First-principles data

[r²SCAN] WTc4N3 [P-6m2, #187]: D_calc = 11.71 g/cm3, decomposition energy (negative if stable) = 72 meV per atom, cohesive energy = 6.17 eV atom⁻¹, DOS at EF = 0.52 per eV per atom
[r2SCAN+rVV10] Cs3PtGe4 [Pmmn]: D_calc = 5.30 g/cm3, decomposition energy (negative if stable) = 41 meV per atom, cohesive energy = 3.42 eV atom⁻¹, DOS at EF = 0.18 per eV per atom
[GGA-PBEsol] Ba2NiIrI [P-6m2, #187]: resistivity anisotropy ρ_max/ρ_min = 5.50, electron-phonon resistivity at 300 K along the direction of highest conductivity = 74.00 μΩ cm, line resistivity at 8 nm linewidth and 300 K (square cross-section) = 131.4 μΩ cm
[r2SCAN+rVV10] VFe3GeTe2 [P63/mmc, #194]: formation energy per atom = -0.14 eV atom⁻¹
[HSE] RbCa2RhH8 [P-3m1]: theoretical bandgap = 3.04 eV
[r²SCAN] Ti2Rh4AlGe [P4/nmm]: D_calc = 8.95 g/cm3, cohesive energy = 5.77 eV atom⁻¹, DOS at EF = 0.41 per eV per atom
[r²SCAN] LaYS3 [R3c, #161]: formation energy per atom = -2.42 eV atom⁻¹
[HSE06+D3] BiSeI [R3m]: theoretical min. direct gap = 1.98 eV, bandgap calculated with spin–orbit coupling (SOC) = 0.85 eV, D_calc = 6.97 g/cm3, decomposition energy (negative if stable) = 32 meV per atom; vs experiment: BiSeI (Pnma): smallest direct gap = 1.39 eV (film, room-temperature photoluminescence peak), optical gap = 1.28 eV (optical absorption), density = 7.16 g/cm³ (298 K, X-ray)
[GGA-PBE] HfZrO4 [P-4m2, #115], uniaxial strain ∥ [100]: +2%: theoretical Eg (direct) = 4.237 eV
[GGA-PBE] Pa3O4N2Br (0001) surface [R-3m, #166]: surface energy σ = 0.26 J m-2
[r²SCAN] TiNi4As2 [P42/mnm, #136]: maximum local moment m_max = 0.36 μB, volume magnetization μ0M = 0.11 T, absolute value of the spin polarization at EF = 5 %
[HSE] Sm3SbO7 [Amm2, #38] (remark: 4f levels left out): theoretical min. direct gap = 4.99 eV